Compound	Symmetry	Case	experimental value	Functional	Remark	Result
Y₄ZrAl₅	#123	-	-	DFT (r2SCAN)	-	local magnetic moment on Zr 0.37 μB
Mg3ZnSe4	P-43m	Se vacancy, in the growth that favours it most	-	r²SCAN+rVV10 with HSE06 band edges	further charges may be stable	formation energy (charge +2, Fermi level at VBM) -0.83 eV; formation energy (charge +1, Fermi level at VBM) 0.97 eV; formation energy (charge 0, Fermi level at VBM) 2.71 eV; formation energy (charge -1, Fermi level at VBM) 5.89 eV; formation energy (charge -2, Fermi level at VBM) 9.50 eV
Fe₂Co₂Al	#139	(101) face	-	DFT (r2SCAN)	-	surface energy σ 2.6 J m-2
antimony trifluoride (SbF₃)	#40	-	volume = 16.76 Å³/atom (diffraction)	HSE06+D3	-	cell volume per atom 16 Å³/atom
C12H12BN8O4PbRe	P-1	-	-	r²SCAN+rVV10	-	E above hull 177 meV per atom; atomisation energy per atom 5.14 eV atom⁻¹; mass density 2.88 g/cc; formation energy E_f calculated with spin–orbit coupling (SOC) -0.321 eV atom⁻¹
Ba₂SnBi₂	#36	-	-	r²SCAN+rVV10 shifted to the HSE06 gap	-	calculated blueshift of the absorption onset from the bandgap 0.36 eV; direct absorption edge (α = 10 μm⁻¹) 1.42 eV; α_dir(589 nm) 44 per μm; η_max of an ideal 0.5 μm thick solar cell (direct transitions only) 2.4 %
CsHoZnTe₃	#63	-	-	hybrid DFT (HSE06)	4f moments left out	net magnetic moment μ 0.0 μB/atom
K₆ZnBi₅	#59	-	-	r²SCAN+rVV10	-	shortest Zn–Bi distance 2.65 Å; shortest Bi–Bi bond length 2.97 Å; shortest K–Bi distance 3.56 Å
SrInP	#62	-	-	r²SCAN+rVV10	-	In quadrupolar coupling constant CQ (absolute value) 224 MHz; highest nuclear quadrupole resonance frequency of indium 36.8 MHz; P-site Vzz 6.87 ×10²¹ V/m²; η of the EFG at P 0.41
MnNi₂Zn	#225	-	-	DFT (r2SCAN)	-	3d-projected electron count per Mn site in the occupied bands 5.7; occupied Mn 3d band center relative to the Fermi level -2.87 eV; 3d-projected electron count per Ni site in the occupied bands 8.9; occupied Ni 3d band center relative to the Fermi level -2.42 eV; 3d-projected electron count per Zn site in the occupied bands 10; occupied Zn 3d band center relative to the Fermi level -7.41 eV
Zr₁₀AlSnSb₄	#97	-	-	DFT (r2SCAN)	-	shortest Al–Sn distance 2.80 Å; shortest Zr–Zr bond length 2.80 Å; shortest Zr–Al distance 2.92 Å; shortest Zr–Sb distance 2.94 Å
KNaCoO₃	#15	-	-	r²SCAN+U	-	average Bader charge of K 0.84 e; average Bader charge of Na 0.87 e; average Bader charge of Co 1.65 e; average Bader charge of O -1.12 e
K3Na2NpO6	C2/m	-	-	DFT (r2SCAN)	-	cell volume per atom 15 Å³/atom
Ta₄Nb₂C₃	#156	-	-	hybrid DFT (HSE06)	-	DOS within ~0.4 eV of EF 0.216 states/eV per atom
Ho₂Te₄O₁₁	#15	-	-	DFT (r2SCAN)	-	electron effective mass at 8° from the c axis 1.7 m0; electron effective mass along b 2.3 m0; effective electron mass at 8° to the a* axis 4.1 m0
YHOS	#11	(010) face, 9.7 Å thick film	-	DFT (LDA)	-	surface electron affinity χ 2.4 eV
Fe₁₁Si₅	#221	(110) face, Fe₆Si₂-terminated, with Fe₅Si₃ beneath	-	DFT (r2SCAN)	-	electron work function 4.7 eV
Ti₂SiN₄	#115	-	-	DFT (r2SCAN)	-	net magnetic moment μ 0.0 μB/atom
SiO2	Cm	-	-	DFT (r2SCAN)	-	wavenumber of the most intense infrared band 1093 cm^-1; intensity of the strongest IR band 553 km/mol; total infrared intensity 2346 km/mol; highest infrared-active longitudinal optical mode frequency 1259 cm^-1
CuGaSi₂AsP₃	#1	-	-	r²SCANh	-	static dielectric constant κ 12
Li₂CaEuF₈	#82	-	-	DFT (r2SCAN)	-	local magnetic moment on Eu 5.52 μB
iron borate (FeBO₃)	#14	-	FeBO3 (trigonal, R-3c): density = 4.28 g/cm³ (298 K, X-ray density)	r²SCAN+U	-	E above hull 132 meV per atom; mass density 3.48 g/cc
SrAl₄O₇(001) on a c-BN(110) substrate	-	-	-	r²SCAN+rVV10	-	work of separation (WoS) 1.60 J m-2; shortest nearest-neighbor distance across the interface 1.45 Å; interfacial dipole shift -1.84 eV
Ag₃ZnAl₂	#74	-	-	DFT (r2SCAN)	-	energy width ΔE of the hyperbolic window 0.00 eV; interband ε2 averaged over 800–2500 nm 41
LaAg2In3	C2/m	-	-	DFT (r2SCAN)	-	heat of formation -0.3 eV atom⁻¹
barium antimonate (BaSb₂O₆)	#162	(0001) face	-	DFT (r2SCAN)	-	surface energy σ 0.8 J m-2
RbErP₂O₇	#14	-	-	DFT (r2SCAN)	-	Rb-site Vzz -3.35 ×10²¹ V/m²; η of the EFG at Rb 0.13; Rb quadrupolar coupling constant CQ (absolute value) 10.8 MHz; highest nuclear quadrupole resonance frequency of rubidium 5.42 MHz
Th₂Mn₆NiPtP₂₄	#148	double counting: fixed, bands: r2scan, kelvin: 600	-	r²SCAN+DMFT at 600 K with a fixed double counting	-	relative change in resistivity for a tenfold reduction in the assumed scattering rate 54 %
NaLa(SO4)2	P-1	-	-	r²SCAN shifted to the HSE06 gap	-	589 nm refractive index for polarization 24° off the c-axis 1.63; 589 nm refractive index along an indicatrix axis inclined at 32° to b 1.65; refractive index n at 7° from [100] (λ = 589 nm) 1.67
ZnInAlO₄	#63	Zn antisite on the In site	-	r²SCAN with HSE06 band edges	further charges may be stable	ZPL position for electron capture by a center of charge 0 2.18 eV; lattice reorganization energy λ (e⁻ capture, initial q = 0) 1.15 eV; avg. phonon energy (e⁻ capture at q = 0) 56 meV; lower bound on the electron–phonon coupling strength (Huang–Rhys S) for electron capture at defect charge 0 20.6; classical barrier for nonradiative electron capture in the 0 charge state 0.23 eV; free-to-bound emission peak (radiative electron capture, initial q = 0) 1.03 eV
ordered In₁.₅Al₀.₅O₃	#148	-	-	DFT (r2SCAN)	-	dE_g/dT at 300 K -0.62 meV/K; zero-point renormalization of the band gap -455 meV; ΔEg at 300 K relative to the static-lattice gap -552 meV; change in band gap from 0 to 300 K -97 meV; mean ε∞ 4.00
Zr₃Fe₄Ge₂	#189	-	-	DFT (r2SCAN)	-	largest spin magnetic moment in an atom-centered sphere 2.73 μB